Experimentally, AgBi3S5 (C2/m) has a band gap of 0.6 eV (polycrystal, 295 K, diffuse reflectance absorption edge). We ran HSE on AgBi3S5 (C2/m) and found that its calculated band gap is 1.2 eV.
When Hf2NSn (R3m) is calculated with r²SCAN, the D(EF) with spin-orbit interaction is 0.33 per eV per atom.
When tin dioxide (Fd-3m) (uniaxial [110] strain of -3.6%, laterally clamped) is calculated with SevenNet-0 (machine-learned potential), the E_strain is 9.823 meV per atom and the axial stress under uniaxial loading (tensile positive) is -5.812 GPa.
When the SbI3 bilayer is calculated with r2SCAN+rVV10 (remark: this method failed a lab check: normal stiffness), the normal stiffness per unit area is 33.2 GPa/nm.
We ran r²SCAN on Mn2Ni3Zn (P4/mmm) and found that its Mn-3d N(EF) per eV per Mn atom is 0.14, its Ni-3d N(EF) per eV per Ni atom is 0.36 and its Zn-3d N(EF) per eV per Zn atom is 0.007.
We ran r²SCAN on Al2B2O7Sn (R32) and found that its high-frequency dielectric constant ε∞ is 2.89, its ionic part of the relative permittivity is 7.65, its refraction index is 1.70, its optical birefringence is 0.134, its electronic zero-frequency reflectivity R(0) is 0.067 and its electronic contribution to the polarizability is 15.4 Å³ per formula unit.
When PS2ScSe2 (P-1) (300 K) is calculated with r2SCAN+rVV10, the ω at 50% κph accumulation is 36 cm⁻¹ and the ω at 90% κph accumulation is 102 cm⁻¹.
We ran r2SCAN+rVV10 on C6H4Ag2N2O5 (P21/c) and found that its mean Bader charge on silver atoms is 0.67 e, its mean Bader charge on carbon atoms is 0.97 e, its mean Bader charge on oxygen atoms is -1.23 e, its mean Bader charge on nitrogen atoms is -1.27 e and its mean Bader charge on hydrogen atoms is 0.39 e.
When CrIn2MgRh4 (P4/mmm) is calculated with r²SCAN, the In 5p electron count per atom (filled states) is 2.3 and the In 5p-band center vs. EF (occupied states) is -3.53 eV.
When Ba9N2Sn3 (P-3m1) is calculated with r²SCAN, the volume-specific absorption cross-section σ_abs/V of a small sphere in H₂O (400–700 nm) is 17 μm²/μm³ and the volume-specific absorption cross-section σ_abs/V of a small sphere in H₂O (700–1350 nm) is 4.5 μm²/μm³.
We ran r2SCAN with HSE06 band edges on a H interstitial defect (H_i) in lithium hafnate (C2/c) and found that its (+/-) level relative to the valence band maximum is 4.50 eV and its (+/-) level's depth below the conduction band minimum is 1.51 eV.
We ran HSE06 with spin–orbit coupling on hole carriers in B9MgN (R-3m) and found that its (PF/τ)_max (300 K) is 14 ×10¹⁰ W/(m K² s), its (PF/τ)_max (600 K) is 40 ×10¹⁰ W/(m K² s) and its (PF/τ)_max (900 K) is 64 ×10¹⁰ W/(m K² s).
We ran vdW-DF-cx on Co2Na7O6 (C2/c) and found that its local spin moment on Co is 2.35 μ_B and its local spin moment on O is 0.27 μ_B.
When Ta4WMo3 (Pmmm) is calculated with r²SCAN, the D(EF) is 0.67 per eV per atom.
When IrNi2Zn4 (I4/mmm) is calculated with r²SCAN, the D(EF) with spin-orbit interaction is 0.36 per eV per atom and the atomisation energy per atom including spin-orbit effects is 3.29 eV/atom.
We ran r2SCAN+rVV10 on Te3V (P2_1/m) (remark: metallic, and in good metals electrons carry most of the heat) and found that its B/G ratio is 1.73, its longitudinal sound velocity vL is 2.42 km s⁻¹, its shear wave velocity is 1.38 km s⁻¹, its average sound speed v_avg is 1.54 km s⁻¹, its Debye temperature θD is 151 K and its minimum lattice thermal conductivity is 0.31 W m-1 K-1.